HSE06 gives In2S3 (Cc) (-1.5% uniaxial strain along [010]) a distance from sulfur to the furthest atom in its first coordination sphere of 2.746 Å and a ⟨ε$_{⊥}$⟩ of 0.646 %. r2SCAN+U gives FeH$_{2}$P$_{2}$O$_{7}$ (C2/c) an average iron spin moment with its induced spin polarisation included of 4 μB. r2SCAN gives a Sc dopant on a Ti site (Sc$_{Ti}$) in TiMo$_{3}$ (Fm$\bar{3}$m) (1 in 8) an electronic density of states near the Fermi level (within about 0.4 eV) of 0.824 states/eV per atom. r2SCAN+SOC predicts that valence-band holes in LiBiPd$_{2}$O$_{4}$ (P4/nmm) (remark: The undoped crystal's own electrons and holes change the coefficient by 10 μV/K or more up to 10¹⁸ per cm³ at 600 K and up to 10¹⁹ at 900 K, and the second set's often at heavier doping and lower temperature too. Those values, of which some even have their sign reversed, hang on the gap, and on giving electrons and holes the same relaxation time. r2SCAN usually makes a gap too narrow. HSE06 gives these bands a gap of 1.66 eV) has an absolute Seebeck coefficient S(T = 900 K) at doping level N = 1e+18 cm⁻³ of -87 μV K⁻¹, an absolute Seebeck coefficient S(T = 900 K) at doping level N = 1e+19 cm⁻³ of 315 μV K⁻¹, an absolute Seebeck coefficient S(T = 900 K) at doping level N = 1e+20 cm⁻³ of 250 μV K⁻¹ and an absolute Seebeck coefficient S(T = 900 K) at doping level N = 1e+21 cm⁻³ of 107 μV K⁻¹. r2SCAN gives NiMnCaP2 (I-4m2, tetragonal) a N(E$_{F}$) of 0.44 per eV per atom. r2SCAN predicts that TiNiAl$_{6}$ (C2) (-2.4% uniaxial strain along [100]) has a lattice parameter a of 8.616 Å, a b of 11.70 Å, a unit cell dimension c of 7.671 Å, a crystal density of 3.822 g cm⁻³, an avg. NN distance r$_{NN}$ of 2.652 Å and a min. Al–1NN distance of 2.618 Å. r2SCAN gives SrRuAsF (P4/nmm) a per-atom electron population of the occupied F(2p) states of 5.8 and a normalized first moment of the occupied F 2p projected density of states about E$_{F}$ of -6.59 eV. LDA predicts that MnPtCu$_{2}$ (P4/mmm) (at 2.5 GPa) has a computed bandgap energy of 0.00 eV. r2SCAN+rVV10 and r2SCAN gives C4H14F5N2Sc (Ibam) a Fröhlich α (holes) of 10.7 and an average ħω_LO of 46 meV. r2SCAN gives Nb$_{3}$Mn$_{3}$ZnSi$_{2}$ (P$\bar{6}$) a ΔE vs. competing phases of 45 meV/atom. r2SCAN predicts that NiPd$_{2}$Zn (I4/mmm) has an E$_{form}$ of -0.28 eV per atom. r2SCAN gives luzonite-type Ga$_{3}$AlAs$_{4}$ an E_above_hull of 3 meV/atom, an atomisation energy per atom of 3.44 eV per atom and a crystal density of 4.88 g cm⁻³. HSE06 gives CuGaTeSe (I2$_{1}$2$_{1}$2$_{1}$) a computed direct band gap of 1.23 eV, a computed band-gap energy (incl. SOC) of 1.05 eV and a computed spin-orbit-corrected direct band-gap energy of 1.05 eV. When CuGaTeSe (I-42d) is measured, the band gap is 1.4 eV (film, optical transmittance and reflectance) and the band gap is 1.5 eV (film, optical transmittance and reflectance). r2SCAN predicts that SrGeN$_{2}$ (C2/c) has an E_above_hull of 0.0 meV/atom, an atomisation energy per atom of 4.55 eV per atom and a crystal density of 5.53 g cm⁻³. r2SCAN with HSE06's shift gives amorphous In95Zn5 oxide (remark: a learned potential made the glass) a refractive index at 633 nm of 2.175. PBEsol predicts that CdZnHfSe$_{4}$ (I$\bar{4}$) has a m$_{e}$* of 0.53 m0. r2SCAN predicts that K$_{3}$Ir(CN)$_{6}$ (Pbcn) has a computed spin-orbit-corrected direct band-gap energy of 5.70 eV. r2SCAN+SOC gives Hf$_{2}$ON$_{2}$ (P1) a spin-orbit-induced spin splitting in the valence band of 0.00 meV, a magnitude of the conduction-band spin splitting of 0.00 meV and a CB spin-splitting coefficient α of 0.06 eV Å. r2SCAN+rVV10 gives KTlAgCl4 (Cmcm) a C$_{abs}$/V of a small sphere in water (400–700 nm) of 6.5 μm²/μm³ and a C$_{abs}$/V of a small sphere in water (700–1350 nm) of 26 μm²/μm³. r2SCAN+rVV10 gives Ba$_{4}$In$_{2}$O$_{7}$ (Cmcm) an energy cost of exfoliation per unit area (ΔE$_{exf}$) of 27.3 meV/Å^2, an E$_{exf}$ of 37 meV/atom, a monolayer ionization energy of 3.01 eV and a single-layer electron affinity of 1.56 eV. r2SCAN predicts that Ca$_{3}$N$_{2}$ (P$\bar{3}$m1) has an in-plane (ab) hole effective mass of 2.0 m0 and a hole eff. mass (c direction) of 4.0 m0. r2SCAN with HSE06 band edges gives a Mn dopant on an Al site (Mn$_{Al}$) in grossular (Ca$_{3}$Al$_{2}$Si$_{3}$O$_{12}$) a (+/0) donor level above the valence band of 2.82 eV, a donor ionization energy (+/0) of 4.25 eV, an acceptor ionization energy (0/-) of 3.99 eV and a (0/-) acceptor level below the conduction band of 3.08 eV. r2SCAN with HSE06 band edges predicts that a V$_{3}$Ca gate on HfO$_{2}$ (remark: a learned potential made the glass; doubtful) has an E$_{F}$ − E$_{v}$ at the interface of 4.60 eV. r2SCAN+U predicts that SrCaVF6 (P-31c) has a B/G ratio of 2.88, a longitudinal sound velocity v$_{L}$ of 5.21 km/s, a shear sound velocity of 2.54 km/s, an average sound velocity of 2.85 km/s, a Debye temperature (Θ$_{D}$) of 338 K and a minimum lattice contribution to the thermal conductivity of 0.91 W/(m K). LDA gives Pb$_{4}$CGe$_{3}$ (P$\bar{4}$m2) (-3% biaxial strain in the (001) plane) an electronic density of states near the Fermi level (within about 0.2 eV) of 0.230 states/eV per atom. GFN1-xTB (tight binding) predicts that Al$_{3}$PAs$_{2}$ (I$\bar{4}$m2) (+1.6% biaxial strain in the (110) plane, other dimensions held) has an energy relative to the unstrained structure of 4.914 meV/atom and an average in-plane stress (tensile positive) of 2.194 GPa. r2SCAN predicts that Zr5TiIn4 (P4/mmm) has an optical dielectric constant (real part, 633 nm) of 3.7 and an absorptive part ε$_{2}$ of the complex permittivity for 633 nm light of 18. r2SCAN predicts that ZrZn$_{3}$ (P6$_{3}$/mmc) has a C$_{abs}$/V of a small sphere in water (400–700 nm) of 16 μm²/μm³ and a C$_{abs}$/V of a small sphere in water (700–1350 nm) of 5.3 μm²/μm³. r2SCAN gives MnRu$_{2}$Ir$_{5}$ (I4/mmm) a Mn 3d partial density of states at the Fermi level per eV per Mn atom of 0.45, a Ru 4d partial density of states at the Fermi level per eV per Ru atom of 0.94 and an Ir 5d partial density of states at the Fermi level per eV per Ir atom of 0.70. r2SCAN predicts that KSr$_{2}$O$_{6}$I (R$\bar{3}$) (-0.75% biaxial strain in the (11-20) plane) has a frequency of the lowest Γ-point optical mode (negative values denote imaginary frequencies) of 88.16 1/cm, an average ε$_{∞}$ of 3.089 and a static refractive index n(0) averaged over directions of 1.758. r2SCAN+U gives Cs$_{4}$Rb$_{2}$ZnFeO$_{5}$ (Cm) a shortest Fe–O bond length of 1.87 Å, a shortest Zn–O bond length of 1.88 Å, a shortest Rb–O bond length of 2.75 Å and a shortest Cs–O bond length of 2.95 Å. r2SCAN with HSE06 band edges predicts that a vacancy on the Sr sublattice (V$_{Sr}$) in Aurivillius-phase SrBi$_{2}$Ta$_{2}$O$_{9}$ (Cmc2$_{1}$) (remark: further charges may be stable) has an emission FWHM at room temperature for electron capture in charge state -1 of 0.70 eV.